Computed values

When La3Ir4Ga7 in C2/m is calculated with DFT-r2SCAN, the formation energy is -0.74 eV atom⁻¹.
We ran DFT-r2SCAN on Y3O3Te in R-3 and found that its formation energy is -3.14 eV atom⁻¹.
We ran DFT-r2SCAN on tetragonal HfTaIr₆ in #123 and found that its formation energy is -0.81 eV atom⁻¹.
We ran LAK on orthorhombic La₃Ni in #62 and found that its formation energy is -0.09 eV atom⁻¹. Experiment gives it a formation enthalpy of -52.1 kJ/mol.
When rhombohedral TlAg₂BiI₆ in #146 is calculated with r²SCAN+rVV10, the formation energy is -0.42 eV atom⁻¹.
When triclinic BiV₅O₁₀ in #1 is calculated with r²SCAN+U, the formation energy is -2.34 eV atom⁻¹.
When monoclinic AgGa₂Br₈ in #12 is calculated with r²SCAN+rVV10, the formation energy is -0.74 eV atom⁻¹.
When tetragonal BaTiO₃ in #99 is calculated with vdW-DF2, the formation energy is -3.44 eV atom⁻¹. In the lab, it shows a formation enthalpy of -1641 kJ/mol (tetragonal).
We ran optB88-vdW on Cu2NiSn in Fm-3m and found that its formation energy is 0.07 eV atom⁻¹. In experiments on Cu2NiSn (alloy, Fm-3m), the formation enthalpy is -56.39 kJ/mol (298 K, tin solution drop calorimetry).
When tetragonal Y₃LiCu₂ in #123 is calculated with DFT-HSE06, the formation energy is -0.14 eV atom⁻¹.
We ran PBE+D3 on cubic CsSnCl3 in Pm-3m and found that its formation energy is -1.59 eV atom⁻¹.
We ran r²SCAN+U on rhombohedral SrBiFeTiO₆ in #146 and found that its formation energy is -2.48 eV atom⁻¹.
When MgIrNbO6 in P42nm is calculated with DFT-r2SCAN, the formation energy is -2.08 eV atom⁻¹.
We ran DFT-r2SCAN on rhombohedral MgZr₂Rh₄Zn in #166 and found that its formation energy is -0.84 eV atom⁻¹.
We ran DFT-r2SCAN on tetragonal YInSn₂ in #123 and found that its formation energy is -0.46 eV atom⁻¹.
We ran DFT-r2SCAN on tetragonal RbLi₂F₃ in #139 and found that its formation energy is -3.05 eV atom⁻¹.